First-principles data

r²SCAN-L run on Al4Se3Po2 (C2/m) finished: volume = 23.8 Å3/atom
SevenNet-0 (machine-learned potential) run on KBaBO₃ (C2/m, monoclinic) finished: volume = 16.1 Å3/atom
MACE-MPA-0 (machine-learned potential) run on ordered Pt₅Sn₀.₅Ge₀.₅ (P-1, triclinic) finished: volume = 16.0 Å3/atom
r²SCAN run on rhodium, -1% strain applied along the [110] axis finished: volume = 13.6 Å3/atom [expt.: unstrained Rh (Fm-3m): volume 13.75 Å³/atom (diffraction)]
r²SCAN+rVV10 run on K₃Ce₂PuTe₆ (C2/m, monoclinic) finished: volume = 37.3 Å3/atom
GGA-PBEsol run on Na₂ScSbS₄ (P2/m, monoclinic) finished: volume = 21.1 Å3/atom
r²SCAN run on Pt4BiP (C2/m) finished: volume = 17.6 Å3/atom
SevenNet-l3i5 (machine-learned potential) run on Ca₄ZnCuO₆ (C2/m, monoclinic) finished: volume = 13.0 Å3/atom
PET-OMat-S (machine-learned potential) run on ordered Mg₀.₂₅Hg₀.₇₅Se₀.₂₅Te₀.₅S₀.₂₅ (Pm, monoclinic) finished: volume = 32.0 Å3/atom
r²SCAN+rVV10 run on Au₄MnSe₄ (I-42m, tetragonal) finished: volume = 23.2 Å3/atom
r²SCAN run on Ra₂CdPoO₆ (Fm-3m, cubic) finished: volume = 16.1 Å3/atom
PET-OMat-S+D3(BJ) (machine-learned potential) run on MgLi₂SiTe₄ (I-42m, tetragonal) finished: volume = 29.0 Å3/atom